Calculated properties

Compound  Space group  System  Method  Remark  Result  measured
CaSnS2  P2_1/m  holes  r2SCAN with spin–orbit coupling  The undoped crystal's own electrons and holes change the coefficient by 10 μV/K or more up to 10¹⁸ per cm³ at 900 K, and the second set's often at heavier doping and lower temperature too. Those values hang on the gap, and on giving electrons and holes the same relaxation time. r2SCAN usually makes a gap too narrow. HSE06 gives these bands a gap of 0.81 eV  maximum power factor per unit relaxation time (PF/τ) at 600 K 19 ×10¹⁰ W/(m K² s); maximum power factor per unit relaxation time (PF/τ) at 900 K 35 ×10¹⁰ W/(m K² s)  -
ordered CaZr0.5Ti0.5N2  P2/m  -  r2SCAN  has imaginary modes  phonon ω_min (imaginary modes negative) -241 cm-1; phonon cutoff frequency 670 cm-1  -
Zr2Ta4Zn3C3  C2/c  -  r2SCAN  -  zirconium 4d occupation number per atom 3.0; barycentre of the filled part of the Zr 4d band referenced to the Fermi energy -2.61 eV; tantalum 5d occupation number per atom 4.1; barycentre of the filled part of the Ta 5d band referenced to the Fermi energy -3.10 eV; zinc 3d occupation number per atom 9.9; barycentre of the filled part of the Zn 3d band referenced to the Fermi energy -7.12 eV  -
lanthanum lutetium oxide  R-3  -  r2SCAN  -  ΔE_hull 74 meV/atom; E_coh per atom 7.07 eV/atom; crystal density 7.75 g cm⁻³  -
Na2Cr2TiTe6  C2/m  -  r2SCAN+rVV10  -  unsigned quadrupole coupling constant (QCC) of Cr 1.55 MHz; frequency of the uppermost Cr NQR line 0.854 MHz; EFG tensor eigenvalue V_zz for Ti 0.58 ×10²¹ V/m²; asymmetry parameter of the electric field gradient at Ti 0.94; unsigned quadrupole coupling constant (QCC) of Ti 3.44 MHz; frequency of the uppermost Ti NQR line 0.667 MHz  -
LiInMo3O8  P3m1  antisite molybdenum on the indium sublattice  r2SCAN with HSE06 band edges  further charges may be stable  E(2+/+) - E_VBM 0.66 eV; E_CBM - E(2+/+) 2.02 eV; E(+/0) - E_VBM 1.12 eV; E_CBM - E(+/0) 1.57 eV  -
Ga2SeTe2  Imm2  +2% biaxial strain parallel to (001)  r2SCAN  -  lowest optical phonon frequency at Γ (imaginary shown as negative) 50.55 cm-1; ⟨ε_∞⟩ 8.168; n_avg (long-wavelength limit, mean over directions) 2.858  -
Ba5Re3O15Cl  P6_3cm  -  r2SCAN  signs depend on the cell's orientation  d15 -10.2 pC/N; d31 3.2 pC/N; d33 -6.8 pC/N  -
BaAgInSe3  P2_1/m  holes  r2SCAN with spin–orbit coupling  The undoped crystal's own electrons and holes change the coefficient by 10 μV/K or more up to 10¹⁸ per cm³ at 900 K, and the second set's often at heavier doping and lower temperature too. Those values hang on the gap, and on giving electrons and holes the same relaxation time. r2SCAN usually makes a gap too narrow. HSE06 gives these bands a gap of 1.30 eV  S (900 K, doping 1e+18 cm⁻³) 482 μV K⁻¹; S (900 K, doping 1e+19 cm⁻³) 455 μV K⁻¹; S (900 K, doping 1e+20 cm⁻³) 260 μV K⁻¹; S (900 K, doping 1e+21 cm⁻³) 69 μV K⁻¹  -
lanthanum oxide bromide  P4/nmm  -  HSE06  -  calculated band gap 5.43 eV  optical gap = 5.35 eV (powder, diffuse reflectance edge)
Ca5Ge3O11  P-1  oxygen-site fluorine, crystallographic site 2i, (x, y, z) = (0.29, 0.99, 0.1)  r2SCAN with HSE06 band edges  -  zero-phonon line for hole capture in charge state -1 3.23 eV; reorganisation energy λ for hole capture by a centre of charge -1 1.57 eV; mean energy of the phonons coupled to hole capture by a centre of charge -1 50 meV; S (Huang–Rhys, lower bound) for h⁺ capture at q = -1 31.4; classical activation energy for non-radiative capture of a hole by the defect with charge -1 0.44 eV; emission peak energy for radiative hole capture in charge state -1 1.66 eV  -
MnAl2  P4/mmm  magnetic moments in a 120° spiral  PBEsol  -  volume 15.4 Å3/atom  -